First-principles data

When K3NbO(AsO4)2 in Pnma, #62 is calculated with r²SCAN shifted to the HSE06 gap, the photon energy at which the direct absorption coefficient reaches 1 μm⁻¹ is 5.03 eV, the calculated optical absorption onset relative to E_g is 0.02 eV, the photon energy at which the direct absorption coefficient reaches 10 μm⁻¹ is 5.78 eV, the α at 589 nm (direct transitions only) is 0.00 per μm and the ideal solar cell efficiency for a 0.5 μm thick absorber with direct absorption only is 0.0 %.
When LiZrPtGa in F-43m, #216 is calculated with PBEsol, the conduction-band effective mass is 1.94 m₀.
When TmFePd6 in Fm-3m, #225 is calculated with r2SCAN, the bulk elastic modulus is 163 GPa.
We ran HISS on Li3AgCl4 in I-42m and found that its frequency of the lowest Γ-point optical mode (negative values denote imaginary frequencies) is 60.36 1/cm.
We ran r2SCAN on 2H-YCuO2 in P63/mmc and found that its density of states effective mass for electrons is 1.9 m₀, its effective density of states in the conduction band at 300 K is 6.3e+19 cm⁻³, its energy offset of the second conduction band from the first is 0.48 eV, its hole eff. mass is 3.5 m₀, its hole DOS effective mass is 13 m₀ and its N_v at 300 K is 1.1e+21 cm⁻³.
When Ca2Pd2Cu in Fdd2, #43 is calculated with r2SCAN, the plasma energy is 3.55 eV, the rms Fermi velocity ⟨v_F²⟩^(1/2) is 5.33 ×10⁵ m/s, the figure of merit ρ_0λ is 21.7 ×10⁻¹⁶ Ω m², the lowest Drude plasma frequency is 2.98 eV, the maximum Drude plasma frequency is 3.89 eV and the ρ × λ (best axis) is 17.8 ×10⁻¹⁶ Ω m².
When CsAlPo2 in C2/c is calculated with r²SCAN+rVV10, the calculated band-gap energy is 1.96 eV.
When Lu2HgO4 in C2/m is calculated with HSE06, the calculated E_g (direct) is 3.60 eV and the bandgap calculated with spin–orbit coupling (SOC) is 3.56 eV.
Experiment gives Li2ZnSnSe4 (Pc) a band gap of 2.0 eV (monoclinic). When Li2ZnSnSe4 in Pc, #7 is calculated with HSE06, the calculated E_g (direct) is 2.58 eV.
We ran r2SCAN on SrMgCuSn2 in I-4m2, #119 and found that its bare conduction-electron plasma energy E_p is 4.18 eV, its lowest principal unscreened plasma frequency is 3.40 eV, its lowest-energy plasmon is 12.42 eV, its solar-weighted absorptance of an optically thick sample is 50 %, its fraction of daylight transmitted by a 10-nm-thick film is 26 % and its width of the hyperbolic frequency range is 0.00 eV.
We ran r²SCAN+rVV10 on Ba3AsN in C2/m (remark: has imaginary modes) and found that its wavenumber of the most imaginary phonon mode is -11 1/cm, its maximum phonon frequency is 466 1/cm and its frequency of the uppermost LO branch as q → 0 is 466 1/cm.
When HfZrSnS6 in R3, #146 is calculated with PET-OMAD-S+D3(BJ) (machine-learned potential), the frequency of the lowest Γ-point optical mode (negative values denote imaginary frequencies) is 58.11 1/cm.
We ran r²SCAN+rVV10 with HSE06 band edges on Ag vacancy in BaAgTeF in P4/nmm (in the growth that favours it most) and found that its formation energy at the VBM for charge state 0 is 0.69 eV and its formation energy at the VBM for charge state -1 is 0.77 eV.
When AgNCO in P-1, #2 is calculated with rev-vdW-DF2, the formation energy per atom is 0.33 eV atom⁻¹.
We ran r2SCAN on BaCrTeO6 in C2, #5 (remark: without LO-TO splitting) and found that its highest Γ-point phonon frequency is 711 1/cm.
We ran r2SCAN on Nb6MnIn in Pm-3, #200 and found that its lightness in the CIE L*a*b* color space is 83, its CIELAB a* (+ red, − green) is 0.00, its CIELAB b* (+ yellow, − blue) is 3 and its chroma C* is 3.
When WMn3B4 in Pmm2 is calculated with r2SCAN, the magnetic moment per atom is 0.86 μB/atom.
When Sr2MnTaO6 in C2/m, #12 is calculated with r²SCAN+U, the antiferromagnetic ordering temperature is 47 K, the mean-field ordering temperature is 87 K, the Curie–Weiss θ is 35 K, the magnon energy bandwidth is 21 meV and the maximum magnon velocity v_max is 5.1 km s⁻¹.
We ran r2SCAN on Zr2TaAl in P4/mmm, #123 and found that its DOS(E_F) is 1.01 per eV per atom.
We ran HSE06 with spin–orbit coupling on CsMo3Se3 in P63/m and found that its 300 K intrinsic carrier concentration is 3.4e+19 cm⁻³, its 600 K intrinsic carrier concentration is 5.3e+19 cm⁻³ and its 900 K intrinsic carrier concentration is 7.5e+19 cm⁻³.
We ran r2SCAN on ZrTeSe in P1, #1 (ordered P1 structure with 54% unlike-atom pairs) and found that its DOS near E_F (about ±0.4 eV) is 0.310 states/eV per atom.
When Y2AlS in Cmcm, #63 is calculated with r2SCAN, the 400–700 nm absorption cross section per volume of a sphere in water in the small-particle limit is 30 μm²/μm³ and the 700–1350 nm absorption cross section per volume of a sphere in water in the small-particle limit is 8.5 μm²/μm³.
Measurements on C11H8N4 (P21/m) find a volume of 10.39 Å³/atom (293 K, diffraction). We ran r²SCAN+rVV10 on C11H8N4 in P21/m, #11 and found that its volume is 9.5 A^3/atom.
We ran r2SCAN on Y2Pd3Pt3 in Pmmm and found that its formation energy per atom is -0.98 eV atom⁻¹.